DFT results

1. CsDyS2 in R-3m: r2SCAN+rVV10 Cs RMS displacement per axis at 0 K 0.045 angstrom, Dy RMS displacement per axis at 0 K 0.034 angstrom, S RMS displacement per axis at 0 K 0.052 angstrom
2. Ti2GeH(211) surface in No. 140: r2SCAN γ_surf 1.91 J m⁻²
3. Ba2Au6InGa in No. 12: r2SCAN Ba 5d contribution to N(E_F) in states per eV per Ba atom 0.44, Au 5d contribution to N(E_F) in states per eV per Au atom 0.063, In 5s contribution to N(E_F) in states per eV per In atom 0.067, In 5p contribution to N(E_F) in states per eV per In atom 0.55, Ga 4s contribution to N(E_F) in states per eV per Ga atom 0.086, Ga 4p contribution to N(E_F) in states per eV per Ga atom 0.50
4. Zn3GeF8 in No. 8, hole transport: r2SCAN + spin-orbit coupling Seebeck coefficient α for a doping density of 1e+18/cm³ at 900 K 761 uV/K, Seebeck coefficient α for a doping density of 1e+19/cm³ at 900 K 563 uV/K, Seebeck coefficient α for a doping density of 1e+20/cm³ at 900 K 364 uV/K, Seebeck coefficient α for a doping density of 1e+21/cm³ at 900 K 164 uV/K
5. Cs4BeBi2 in No. 166: r2SCAN+rVV10 V_zz(Be) -1.04 ×10²¹ V/m², electric field gradient asymmetry η at the beryllium nucleus 0.00, Be quadrupolar coupling constant C_Q (absolute value) 1.33 MHz, frequency of the uppermost Be NQR line 0.663 MHz, V_zz(Bi) -6.66 ×10²¹ V/m², electric field gradient asymmetry η at the bismuth nucleus 0.00
6. SrYAgS3 in C2/m: HSE06 calculated direct gap E_g^dir 1.82 eV, calculated fundamental gap including spin–orbit effects 1.77 eV
7. sphalerite ZnTe, Zn-site Ir, 1 in 16: LDA (remark: doubtful: it includes the strain energy of another functional's geometry) substitutional energy 3.91 eV
8. Sb2S3 in No. 12: r2SCAN+rVV10 volume 25.6 Å3/atom [experiment: Sb2S3 (Pnma): volume = 24.30 Å³/atom (diffraction)]
9. Zr3CoPtNiAl3 in No. 174: r2SCAN+rVV10 (remark: doubtful: it includes the strain energy of another functional's geometry) heat of formation -0.80 eV atom⁻¹
10. Pd5SnSe in P4/mmm: r2SCAN unscreened plasma frequency 4.29 eV, root mean square (RMS) electron velocity on the Fermi surface 4.18 ×10⁵ m/s, resistivity–mean free path product (ρλ) 12.4 ×10⁻¹⁶ Ω m², lowest free-carrier plasma energy 4.15 eV, largest principal plasma frequency 4.56 eV, resistivity–mean free path product along the best axis 12.1 ×10⁻¹⁶ Ω m²
11. Al6As5Sb in No. 115: PET-OMAD-S (machine-learned potential) heat of formation -0.37 eV atom⁻¹
12. CrB-type YGe(100) surface, 4.2 Å film: r2SCAN γ_surf 1.53 J m⁻²
13. La2InS4Cl in No. 12: r2SCAN+D3(BJ)-ATM average high-frequency dielectric constant 6.825, static refractive index n(0) averaged over directions 2.613
14. AlB3P4 in No. 8, +1.6% biaxial strain in the (010) plane: GFN1-xTB (tight binding) energy difference ΔE with respect to the unstrained lattice 6.415 meV/atom, average in-plane normal stress (+ tensile, − compressive) 4.397 GPa
15. ZnGa2GeN4 in No. 82: a fit to the RPA's screening (on r2SCAN's bands) screening parameter 1.43 Å⁻¹
16. NbSi in Cmcm, (001) surface, ending in NbSi over NbSi: r2SCAN γ_surf 1.98 J m⁻²
17. CdGaICl4 in No. 12: r2SCAN+rVV10 centre of gravity of the occupied I 5p states with respect to the top of the valence band -1.26 eV, Cl 3p electron count per atom (filled states) 5.4, centre of gravity of the occupied Cl 3p states with respect to the top of the valence band -2.13 eV
18. SbF3 in No. 40, at 0.5 GPa: r2SCAN+rVV10 calculated smallest direct gap 5.324 eV
19. VMn3Ru4 in Pmmm: r2SCAN V_zz(V) 1.96 ×10²¹ V/m², electric field gradient asymmetry η at the vanadium nucleus 0.17, V quadrupolar coupling constant C_Q (absolute value) 2.47 MHz, frequency of the uppermost V NQR line 0.527 MHz
20. GaSn2Ge2 in No. 141: G0W0 from r2SCAN G0W0 quasiparticle lifetime of electrons 2 eV above the Fermi level 27.6 fs, inelastic mean free path (IMFP) of 2 eV electrons from G₀W₀ 17.8 nm, inelastic mean free path (IMFP) of 5 eV electrons from G₀W₀ 1.8 nm, hot-hole lifetime at 2 eV (G0W0) 2.9 fs, inelastic mean free path (IMFP) of 2 eV holes from G₀W₀ 1.6 nm
21. AlBP2 in No. 31: evGW@r2SCAN calculated energy gap 1.46 eV
22. tetragonal CoPt(100)/tetragonal NbP(103) stack: r2SCAN+rVV10 work of separation per unit area 3.32 J m⁻², d_min (film–substrate) 2.18 angstrom, contact potential difference Φ(CoPt) − Φ(NbP) -0.543 eV
23. amorphous (ZnO)0.675(Al2O3)0.185(In2O3)0.139: r2SCAN with HSE06's shift (remark: a learned potential made the glass) refractive index n at λ = 633 nm 1.943
24. Pd20Sb7 in R-3: r2SCAN volume 16.6 Å3/atom [experiment: volume = 16.22 Å³/atom (diffraction)]